Simulation summary

With r²SCAN, we obtain for C40 TaSi2 in P6222 an upper limit of the phonon spectrum of 417 cm^-1, a ⟨ωph⟩ of 261 cm^-1, a Debye temperature from the first moment of the phonon density of states of 501 K, a vibrational energy at 0 K of 48.5 meV atom⁻¹ and a specific heat cv at 298 K of 0.274 kJ/(kg K). As measured, it has a Debye temperature of 552 K (from elastic constants by resonant ultrasound spectroscopy).

Calculations on Sc3MgO in Pm-3m with r²SCAN yield an upper limit of the phonon spectrum of 411 cm^-1, a ⟨ωph⟩ of 240 cm^-1, a Debye temperature from the first moment of the phonon density of states of 461 K, a largest phonon band gap of 32 cm^-1, a vibrational energy at 0 K of 44.7 meV atom⁻¹ and a specific heat cv at 298 K of 0.631 kJ/(kg K).

Calculations on Cs2SrPuO6 in No. 225 with r²SCAN yield an upper limit of the phonon spectrum of 715 cm^-1, a ⟨ωph⟩ of 243 cm^-1, a Debye temperature from the first moment of the phonon density of states of 467 K, a largest phonon band gap of 66 cm^-1, a vibrational energy at 0 K of 45.3 meV atom⁻¹ and a specific heat cv at 298 K of 0.310 kJ/(kg K).

Calculations on AgNiF6 in No. 14 with r2SCAN+U yield an upper limit of the phonon spectrum of 598 cm^-1, a zone-center wavenumber νLO of the highest longitudinal mode of 598 cm^-1, a ⟨ωph⟩ of 282 cm^-1, a Debye temperature from the first moment of the phonon density of states of 540 K, a largest phonon band gap of 27 cm^-1 and a vibrational energy at 0 K of 52.4 meV atom⁻¹.

Calculations on NH4I phase III with r2SCAN+rVV10 yield an upper limit of the phonon spectrum of 3301 cm^-1, a zone-center wavenumber νLO of the highest longitudinal mode of 3301 cm^-1, a ⟨ωph⟩ of 1232 cm^-1, a Debye temperature from the first moment of the phonon density of states of 2364 K, a largest phonon band gap of 1457 cm^-1 and a vibrational energy at 0 K of 229.2 meV atom⁻¹. As measured, NH4I (NaCl structure, Fm-3m) has a Debye temperature of 119 K (from elastic constants, from measured elastic constants).

Calculations on MnRh in Pm-3m with r²SCAN yield an upper limit of the phonon spectrum of 259 cm^-1, a ⟨ωph⟩ of 174 cm^-1, a Debye temperature from the first moment of the phonon density of states of 333 K, a largest phonon band gap of 18 cm^-1, a vibrational energy at 0 K of 32.3 meV atom⁻¹ and a specific heat cv at 298 K of 0.296 kJ/(kg K).

Calculations on Mn in No. 217 with r²SCAN yield an upper limit of the phonon spectrum of 298 cm^-1, a ⟨ωph⟩ of 174 cm^-1, a Debye temperature from the first moment of the phonon density of states of 333 K, a largest phonon band gap of 12 cm^-1, a vibrational energy at 0 K of 32.3 meV atom⁻¹ and a specific heat cv at 298 K of 0.426 kJ/(kg K). In experiments on it, the Debye temperature is 410 K (cubic (complex), calorimetric).

With r²SCAN, we obtain for monazite-type PuPO4 an upper limit of the phonon spectrum of 1156 cm^-1, a zone-center wavenumber νLO of the highest longitudinal mode of 1154 cm^-1, a ⟨ωph⟩ of 456 cm^-1, a Debye temperature from the first moment of the phonon density of states of 874 K, a largest phonon band gap of 309 cm^-1 and a vibrational energy at 0 K of 84.8 meV atom⁻¹.

With r2SCAN+rVV10, we obtain for CuInSiTe4 in I-4 an upper limit of the phonon spectrum of 370 cm^-1, a zone-center wavenumber νLO of the highest longitudinal mode of 360 cm^-1, a ⟨ωph⟩ of 141 cm^-1, a Debye temperature from the first moment of the phonon density of states of 270 K, a largest phonon band gap of 123 cm^-1 and a vibrational energy at 0 K of 26.1 meV atom⁻¹.

With r²SCAN, we obtain for Ca(PF6)F in No. 2 an upper limit of the phonon spectrum of 965 cm^-1, a zone-center wavenumber νLO of the highest longitudinal mode of 965 cm^-1, a ⟨ωph⟩ of 386 cm^-1, a Debye temperature from the first moment of the phonon density of states of 740 K, a largest phonon band gap of 144 cm^-1 and a vibrational energy at 0 K of 71.7 meV atom⁻¹.

With r²SCAN, we obtain for orthorhombic SrTcO3 an upper limit of the phonon spectrum of 781 cm^-1, a ⟨ωph⟩ of 323 cm^-1, a Debye temperature from the first moment of the phonon density of states of 619 K, a largest phonon band gap of 85 cm^-1, a vibrational energy at 0 K of 60.0 meV atom⁻¹ and a specific heat cv at 298 K of 0.427 kJ/(kg K).

Calculations on Ca2Cu2Ga in Immm with r²SCAN yield an upper limit of the phonon spectrum of 225 cm^-1, a ⟨ωph⟩ of 137 cm^-1, a Debye temperature from the first moment of the phonon density of states of 264 K, a largest phonon band gap of 0 cm^-1, a vibrational energy at 0 K of 25.6 meV atom⁻¹ and a specific heat cv at 298 K of 0.433 kJ/(kg K).

Calculations on YMg2 Laves phase with r²SCAN yield an upper limit of the phonon spectrum of 324 cm^-1, a ⟨ωph⟩ of 161 cm^-1, a Debye temperature from the first moment of the phonon density of states of 308 K, a largest phonon band gap of 6 cm^-1, a vibrational energy at 0 K of 29.9 meV atom⁻¹ and a specific heat cv at 298 K of 0.514 kJ/(kg K).

With r²SCAN, we obtain for Rb3TaO4 in No. 62 an upper limit of the phonon spectrum of 845 cm^-1, a ⟨ωph⟩ of 243 cm^-1, a Debye temperature from the first moment of the phonon density of states of 466 K, a largest phonon band gap of 373 cm^-1, a vibrational energy at 0 K of 45.1 meV atom⁻¹ and a specific heat cv at 298 K of 0.339 kJ/(kg K).

Calculations on Bi2Cu5B4O14 in No. 2 with r²SCAN yield an upper limit of the phonon spectrum of 1414 cm^-1, a ⟨ωph⟩ of 467 cm^-1, a Debye temperature from the first moment of the phonon density of states of 896 K, a largest phonon band gap of 176 cm^-1, a vibrational energy at 0 K of 86.9 meV atom⁻¹ and a specific heat cv at 298 K of 0.421 kJ/(kg K).

With r²SCAN, we obtain for AlIrF6 in No. 148 an upper limit of the phonon spectrum of 732 cm^-1, a zone-center wavenumber νLO of the highest longitudinal mode of 732 cm^-1, a ⟨ωph⟩ of 354 cm^-1, a Debye temperature from the first moment of the phonon density of states of 679 K, a largest phonon band gap of 44 cm^-1 and a vibrational energy at 0 K of 65.9 meV atom⁻¹.